At the r2SCAN level, monoclinic OsRb5O6 (C2/m, #12) shows an osmium site moment of 0.41 Bohr magnetons.

Experiment gives Co0.75Mn0.25 (alloy, Fm-3m) an ordered moment of 0.21 μB (for Mn, average moment) and an ordered moment of 0.6 μB (for Co, average moment). At the r2SCAN level, cubic Co3Mn (Pm-3m, #221) shows a manganese site moment of 3.49 Bohr magnetons and a cobalt site moment of 1.92 Bohr magnetons.

According to r2SCAN, Na3GaNp3S8 (R-3m) has a gallium site moment of 0.04 Bohr magnetons and a neptunium site moment of 3.42 Bohr magnetons.

According to r2SCAN, SrPdPuS3 (P21/m) has a palladium site moment of -0.08 Bohr magnetons and a plutonium site moment of 4.41 Bohr magnetons.

At the r2SCAN level, monoclinic IrRhNi2Co (P21/m, #11) shows a cobalt site moment of 2.13 Bohr magnetons, a rhodium site moment of 0.60 Bohr magnetons and an iridium site moment of 0.54 Bohr magnetons.

At the r2SCAN+rVV10 level, C16H12Cl4CuN2O5 (P-1) shows a copper site moment of 0.68 Bohr magnetons.

At the r2SCAN+U level, tetragonal Cr2Eu2FrF11 (I4/mmm, #139) shows a europium site moment of 6.77 Bohr magnetons and a chromium site moment of -2.45 Bohr magnetons.

At the r2SCAN+U level, trigonal ScMn2Ba3O9 (P-3m1, #164) shows a manganese site moment of 2.54 Bohr magnetons.

According to r2SCAN+rVV10, cubic GdLiCs2Br6 (Fm-3m, #225) has a gadolinium site moment of 6.96 Bohr magnetons.

According to r2SCAN+rVV10, KIn2PuBr6 (R3) has a plutonium site moment of 4.80 Bohr magnetons.

At the r2SCAN level, rhombohedral Fe8Nb3Zr (R3m, #160) shows a zirconium site moment of -0.55 Bohr magnetons.